Simulation summary

According to r²SCAN, CuAl in P3m1 has a near-Fermi-level density of states (DOS, window half-width ≈ 0.2 eV) of 0.278 states/eV per atom, a polarization-averaged intraband plasma energy of 6.826 eV, an intraband plasma frequency ωp (E ∥ ab) of 6.824 eV, a Drude plasma energy ħω_p along the c axis of 6.830 eV, a ρ0λ averaged over transport directions of 10.70 10⁻¹⁶ Ω m² and a bulk resistivity × MFP, basal plane of 10.75 10⁻¹⁶ Ω m².
According to GGA-PBEsol, ordered Cd0.5Zn0.5S in P3m1 has a Hill shear modulus of 23.18 GPa, a Young's modulus (Voigt–Reuss–Hill average) of 62.38 GPa, a stiffness matrix element C11 of 95.45 GPa, a stiffness matrix element C12 of 52.04 GPa and a stiffness matrix element C13 of 46.74 GPa.
At the r²SCAN level, NaHTe in R3m shows a theoretical density of 3.45 g/cm^3, an energy relative to the most stable decomposition products of 94 meV/atom and a cohesive energy Ec of 2.38 eV atom⁻¹.
According to r2SCAN+rVV10, MnInO3 in Pnma has a maximum local moment m_max of 3.39 μB, a magnetization of 0.88 T, an absolute DOS spin polarization at EF of 100 % and an energetic preference for ferromagnetism over the lowest-lying alternative ordering of 60 meV per magnetic atom. When MnInO3 (P63cm) is measured, the ordered moment is 3.25 μB (for Mn, at 1.5 K, by neutron diffraction, on a powder).
According to r2SCAN+U+rVV10, FeF4 in P42/mnm has a maximum local moment m_max of 3.18 μB, a magnetization of 0.00 T and an energetic preference for ferromagnetism over the lowest-lying alternative ordering of -111 meV per magnetic atom.
At the r²SCAN level, Sn2CuEu in Cmcm shows a theoretical density of 7.70 g/cm^3, an energy relative to the most stable decomposition products of -12 meV/atom, a cohesive energy Ec of 3.64 eV atom⁻¹ and a density of states at the Fermi level of 0.46 per eV per atom.
According to HSE, Ra2HfWO6 in I4/mmm has a theoretical band gap Eg of 0.48 eV.
According to DD-RSH-CAM with spin-orbit coupling, InSiHS in P21/m has an offset of the lowest direct gap above the band gap calculated with DD-RSH-CAM of 0.28 eV.
According to Boltzmann equation in PET-MAD, on a structure that the potential relaxed and DFT didn't, CdBaNa2Sb2 in Pmc21 (temperature: 300) has an average lattice thermal conductivity at room temperature from the Boltzmann transport equation with a machine-learned potential of 0.46 W/(m K), a largest eigenvalue of the κl tensor at room temperature (MLIP + BTE) of 0.62 W/(m K), a smallest principal value of the MLIP-based BTE lattice thermal conductivity tensor at room temperature of 0.32 W/(m K), a lattice thermal conductivity anisotropy ratio κ_max/κ_min at room temperature (BTE, machine-learned potential) of 1.93, a mean phonon thermal conductivity κph at room temperature for isotopically pure material (Boltzmann transport, machine-learned force field) of 0.46 W/(m K) and an average phonon broadening relative to mode frequency at room temperature from the BTE with a machine-learning force field of 5.6 %.
At the r²SCAN level, Re4GdGeSi in P2/m shows a magnetic moment of 0.00 μ_B/atom.
According to HSE, beta-LiAsSe2 has a theoretical band gap Eg of 1.30 eV. In experiments on it, the band gap is 1.11 eV (powder).
At the r2SCAN+rVV10 level, Bi3Ba2Na in I4mm shows a hyperbolic bandwidth of 1.51 eV, a CIELAB chroma C*ab of 8, a CIELAB L* of 62, an a* of 5, a b* value of -6 and a minimum plasma frequency over polarization directions of 0.32 eV.
At the r2SCAN+D4 level, Ga3Rh in P42/mnm shows an enthalpy of formation of -0.43 eV atom⁻¹. In experiments on Ga3Rh (P42/mnm), the formation enthalpy is -179 kJ/mol (by direct synthesis calorimetry).
At the GGA-PBEsol level, ordered KBr0.75Cl0.25 in Pm-3m shows a V/N of 34.1 Å^3/atom.
According to GGA-PBEsol, Ga2La in P6/mmm (remark: doubtful) has a lowest optical-branch frequency at the BZ center (negative for an imaginary mode) of 48.88 1/cm.
According to r²SCAN, SnHgDy2 in Fm-3m has a theoretical density of 10.42 g/cm^3, an energy relative to the most stable decomposition products of 103 meV/atom and a density of states at the Fermi level of 0.81 per eV per atom.